| crystal | space group | system | functional | result | measured |
|---|---|---|---|---|---|
| KLuP2S6 | P312 | - | r2SCAN, harmonic | upper-to-lower edge frequency ratio of the lowest phonon band gap (r2SCAN, 1 if no gap) 1.09; r2SCAN ZPE 45.4 meV per atom; vibrational contribution to the entropy at 298 K using the r²SCAN functional 305 J/(mol K) | - |
| TaPdAu | Pnma | element: Au | r2SCAN, harmonic | upper-to-lower edge frequency ratio of the lowest phonon band gap (r2SCAN, 1 if no gap) 1; r2SCAN ZPE 23.9 meV per atom; vibrational contribution to the entropy at 298 K using the r²SCAN functional 115.5 J/(mol K); centroid of the Au-projected phonon DOS calculated with r2SCAN 116 1/cm; mean force constant of Au (r2SCAN) 171 N/m; RMS displacement of Au along one axis at 0 K (r2SCAN) 0.0288 Å | - |
| NaAuSe | Pnma | element: Na | r2SCAN+rVV10, harmonic | upper-to-lower edge frequency ratio of the lowest phonon band gap (r2SCAN, 1 if no gap) 1.27; r2SCAN ZPE 21.2 meV per atom; vibrational contribution to the entropy at 298 K using the r²SCAN functional 139.5 J/(mol K); centroid of the Na-projected phonon DOS calculated with r2SCAN 127 1/cm; mean force constant of Na (r2SCAN) 25 N/m; RMS displacement of Na along one axis at 0 K (r2SCAN) 0.0846 Å | - |
| HfCu₂Si₂ | I4/mmm | - | r2SCAN, harmonic | upper-to-lower edge frequency ratio of the lowest phonon band gap (r2SCAN, 1 if no gap) 1.47; r2SCAN ZPE 42.3 meV per atom; vibrational contribution to the entropy at 298 K using the r²SCAN functional 142.0 J/(mol K) | - |
| Sc₂RhAl₃ | R3̄m | - | r2SCAN, harmonic | upper-to-lower edge frequency ratio of the lowest phonon band gap (r2SCAN, 1 if no gap) 1; r2SCAN ZPE 41.2 meV per atom; vibrational contribution to the entropy at 298 K using the r²SCAN functional 160.2 J/(mol K) | - |
| Cs₂PdBr₄ | P4/mmm | - | r2SCAN+rVV10, harmonic | upper-to-lower edge frequency ratio of the lowest phonon band gap (r2SCAN, 1 if no gap) 1.3; r2SCAN ZPE 17.9 meV per atom; vibrational contribution to the entropy at 298 K using the r²SCAN functional 347.2 J/(mol K) | - |
| MgPdSn | F4̄3m | - | r2SCAN, harmonic | upper-to-lower edge frequency ratio of the lowest phonon band gap (r2SCAN, 1 if no gap) 1.4; r2SCAN ZPE 27.6 meV per atom; vibrational contribution to the entropy at 298 K using the r²SCAN functional 109.2 J/(mol K) | - |
| CsCuMgTe2 | I-4m2 | element: Cu | r2SCAN+rVV10, harmonic | upper-to-lower edge frequency ratio of the lowest phonon band gap (r2SCAN, 1 if no gap) 1.13; r2SCAN ZPE 20.9 meV per atom; vibrational contribution to the entropy at 298 K using the r²SCAN functional 230.5 J/(mol K); centroid of the Cu-projected phonon DOS calculated with r2SCAN 77 1/cm; vdW-corrected r2SCAN mean force constant ⟨k⟩ of Cu atoms 24 N/m; RMS displacement of Cu along one axis at 0 K (r2SCAN) 0.0622 Å | - |
| YAgSe₂ | Pnma | - | r2SCAN+rVV10, harmonic | upper-to-lower edge frequency ratio of the lowest phonon band gap (r2SCAN, 1 if no gap) 1; r2SCAN ZPE 22.5 meV per atom; vibrational contribution to the entropy at 298 K using the r²SCAN functional 171.2 J/(mol K) | - |
| Cs₂TlIrCl₆ | Fm3̄m | element: Cs | r2SCAN, harmonic | upper-to-lower edge frequency ratio of the lowest phonon band gap (r2SCAN, 1 if no gap) 1.47; r2SCAN ZPE 23.4 meV per atom; vibrational contribution to the entropy at 298 K using the r²SCAN functional 461 J/(mol K); centroid of the Cs-projected phonon DOS calculated with r2SCAN 42 1/cm; mean force constant of Cs (r2SCAN) 15 N/m; RMS displacement of Cs along one axis at 0 K (r2SCAN) 0.0572 Å | - |
| zircon-type YPO₄ | - | - | r2SCAN, harmonic | upper-to-lower edge frequency ratio of the lowest phonon band gap (r2SCAN, 1 if no gap) 1.13; r2SCAN ZPE 90.2 meV per atom; vibrational contribution to the entropy at 298 K using the r²SCAN functional 93.0 J/(mol K) | standard entropy = 93.84 J/(mol K) (298.15 K, experimental value quoted from Gavrichev et al. 2010) |
| Zr₃Sn | Pm3̄m | - | r2SCAN, harmonic | upper-to-lower edge frequency ratio of the lowest phonon band gap (r2SCAN, 1 if no gap) 1; r2SCAN ZPE 24.0 meV per atom; vibrational contribution to the entropy at 298 K using the r²SCAN functional 155.2 J/(mol K) | - |
| SrIrSi | P2₁3 | - | r2SCAN, harmonic | upper-to-lower edge frequency ratio of the lowest phonon band gap (r2SCAN, 1 if no gap) 1.16; r2SCAN ZPE 31.0 meV per atom; vibrational contribution to the entropy at 298 K using the r²SCAN functional 113.1 J/(mol K) | - |
| ThTe | Pm3̄m | at: M | r2SCAN, harmonic | upper-to-lower edge frequency ratio of the lowest phonon band gap (r2SCAN, 1 if no gap) 1; r2SCAN ZPE 18.3 meV per atom; vibrational contribution to the entropy at 298 K using the r²SCAN functional 88.8 J/(mol K); lowest phonon frequency at the M point (r2SCAN, negative if imaginary) 86 1/cm | - |
| LaPtGe | P6̄m2 | - | r2SCAN, harmonic | upper-to-lower edge frequency ratio of the lowest phonon band gap (r2SCAN, 1 if no gap) 1.56; r2SCAN ZPE 19.9 meV per atom; vibrational contribution to the entropy at 298 K using the r²SCAN functional 134.4 J/(mol K) | - |
| Ra₄BiAsO | I4mm | - | r2SCAN, harmonic | upper-to-lower edge frequency ratio of the lowest phonon band gap (r2SCAN, 1 if no gap) 1.47; r2SCAN ZPE 17.0 meV per atom; vibrational contribution to the entropy at 298 K using the r²SCAN functional 368.2 J/(mol K) | - |
| BaMg₂Sb₂ | P3̄m1 | element: Sb | r2SCAN+rVV10, harmonic | upper-to-lower edge frequency ratio of the lowest phonon band gap (r2SCAN, 1 if no gap) 1.37; r2SCAN ZPE 26.3 meV per atom; vibrational contribution to the entropy at 298 K using the r²SCAN functional 192.0 J/(mol K); centroid of the Sb-projected phonon DOS calculated with r2SCAN 104 1/cm; mean force constant of Sb (r2SCAN) 92 N/m; RMS displacement of Sb along one axis at 0 K (r2SCAN) 0.0395 Å | - |
| YNbB₄ | P6/mmm | - | r2SCAN, harmonic | upper-to-lower edge frequency ratio of the lowest phonon band gap (r2SCAN, 1 if no gap) 1.39; r2SCAN ZPE 87.8 meV per atom; vibrational contribution to the entropy at 298 K using the r²SCAN functional 76.2 J/(mol K) | - |
| monoclinic CuF₂ | P2₁/c | - | harmonic phonons (r2SCAN, with PBEsol's Born charges) | upper-to-lower edge frequency ratio of the lowest phonon band gap (r2SCAN, 1 if no gap) 1; r2SCAN ZPE 50.2 meV per atom; vibrational contribution to the entropy at 298 K using the r²SCAN functional 73.5 J/(mol K); C_V(298 K) from r2SCAN harmonic phonons 63.6 J/(mol K) | standard entropy = 77 J/(mol K), heat capacity = 65.55 J/(mol K) (298 K) |
| Rb₂K₂CdP₂ | R3̄m | element: K | r2SCAN+rVV10, harmonic | upper-to-lower edge frequency ratio of the lowest phonon band gap (r2SCAN, 1 if no gap) 1.12; r2SCAN ZPE 21.3 meV per atom; vibrational contribution to the entropy at 298 K using the r²SCAN functional 315.7 J/(mol K); centroid of the K-projected phonon DOS calculated with r2SCAN 96 1/cm; mean force constant of K (r2SCAN) 24 N/m; RMS displacement of K along one axis at 0 K (r2SCAN) 0.0726 Å | - |
| TaOsSb | F4̄3m | element: Sb | r2SCAN, harmonic | upper-to-lower edge frequency ratio of the lowest phonon band gap (r2SCAN, 1 if no gap) 1; r2SCAN ZPE 29.4 meV per atom; vibrational contribution to the entropy at 298 K using the r²SCAN functional 101.1 J/(mol K); centroid of the Sb-projected phonon DOS calculated with r2SCAN 170 1/cm; mean force constant of Sb (r2SCAN) 224 N/m; RMS displacement of Sb along one axis at 0 K (r2SCAN) 0.0303 Å | - |
| K₂LiCuF₆ | Fm3̄m | - | harmonic phonons (r2SCAN, with PBEsol's Born charges) | upper-to-lower edge frequency ratio of the lowest phonon band gap (r2SCAN, 1 if no gap) 1.07; r2SCAN ZPE 46.8 meV per atom; vibrational contribution to the entropy at 298 K using the r²SCAN functional 251 J/(mol K); C_V(298 K) from r2SCAN harmonic phonons 217 J/(mol K) | - |
| Fr2TeAt6 | Fm-3m | - | r2SCAN+rVV10, harmonic | upper-to-lower edge frequency ratio of the lowest phonon band gap (r2SCAN, 1 if no gap) 1.42; r2SCAN ZPE 9.6 meV per atom; vibrational contribution to the entropy at 298 K using the r²SCAN functional 579.6 J/(mol K) | - |
| BaSb₂ | P2₁/m | - | r2SCAN+rVV10, harmonic | upper-to-lower edge frequency ratio of the lowest phonon band gap (r2SCAN, 1 if no gap) 1.1; r2SCAN ZPE 17.3 meV per atom; vibrational contribution to the entropy at 298 K using the r²SCAN functional 143.7 J/(mol K) | - |
| SrIrH₇ | P2₁2₁2₁ | - | r2SCAN+rVV10, harmonic | upper-to-lower edge frequency ratio of the lowest phonon band gap (r2SCAN, 1 if no gap) 2.24; r2SCAN ZPE 170.9 meV per atom; vibrational contribution to the entropy at 298 K using the r²SCAN functional 134.1 J/(mol K) | - |
| ZrCu₂Be₃ | P6/mmm | - | r2SCAN, harmonic | upper-to-lower edge frequency ratio of the lowest phonon band gap (r2SCAN, 1 if no gap) 1.04; r2SCAN ZPE 57.8 meV per atom; vibrational contribution to the entropy at 298 K using the r²SCAN functional 125.4 J/(mol K) | - |
| K2Au2ZrTe4 | C222 | - | r2SCAN+rVV10, harmonic | upper-to-lower edge frequency ratio of the lowest phonon band gap (r2SCAN, 1 if no gap) 1.2; r2SCAN ZPE 18.2 meV per atom; vibrational contribution to the entropy at 298 K using the r²SCAN functional 439.2 J/(mol K) | - |
| Pb₂Bi₂HgTe₅ | P3̄m1 | - | r2SCAN+rVV10, harmonic | upper-to-lower edge frequency ratio of the lowest phonon band gap (r2SCAN, 1 if no gap) 1; r2SCAN ZPE 13.3 meV per atom; vibrational contribution to the entropy at 298 K using the r²SCAN functional 546 J/(mol K) | - |
| V₂Os | I4/mmm | - | r2SCAN+rVV10, harmonic | upper-to-lower edge frequency ratio of the lowest phonon band gap (r2SCAN, 1 if no gap) 1.09; r2SCAN ZPE 43.7 meV per atom; vibrational contribution to the entropy at 298 K using the r²SCAN functional 74.7 J/(mol K); C_V(298 K) from r2SCAN harmonic phonons 66.6 J/(mol K) | - |
| NaTlS₂ | I4/mcm | element: Na | r2SCAN, harmonic | upper-to-lower edge frequency ratio of the lowest phonon band gap (r2SCAN, 1 if no gap) 1.09; r2SCAN ZPE 26.5 meV per atom; vibrational contribution to the entropy at 298 K using the r²SCAN functional 163.6 J/(mol K); centroid of the Na-projected phonon DOS calculated with r2SCAN 94 1/cm; mean force constant of Na (r2SCAN) 14 N/m | - |
| wolframite-type NiMoO₄ | - | - | harmonic phonons (r2SCAN, with PBEsol+U's Born charges) | upper-to-lower edge frequency ratio of the lowest phonon band gap (r2SCAN, 1 if no gap) 1.05; r2SCAN ZPE 72.5 meV per atom; vibrational contribution to the entropy at 298 K using the r²SCAN functional 102.6 J/(mol K); C_V(298 K) from r2SCAN harmonic phonons 110.4 J/(mol K) | NiMoO4 (C2/m): standard entropy = 29.5 cal/(mol K) (298 K) |
| Pd₂Au | Pnma | element: Au | r2SCAN, harmonic | upper-to-lower edge frequency ratio of the lowest phonon band gap (r2SCAN, 1 if no gap) 1; r2SCAN ZPE 23.3 meV per atom; vibrational contribution to the entropy at 298 K using the r²SCAN functional 118.8 J/(mol K); centroid of the Au-projected phonon DOS calculated with r2SCAN 105 1/cm; mean force constant of Au (r2SCAN) 146 N/m; RMS displacement of Au along one axis at 0 K (r2SCAN) 0.0311 Å | - |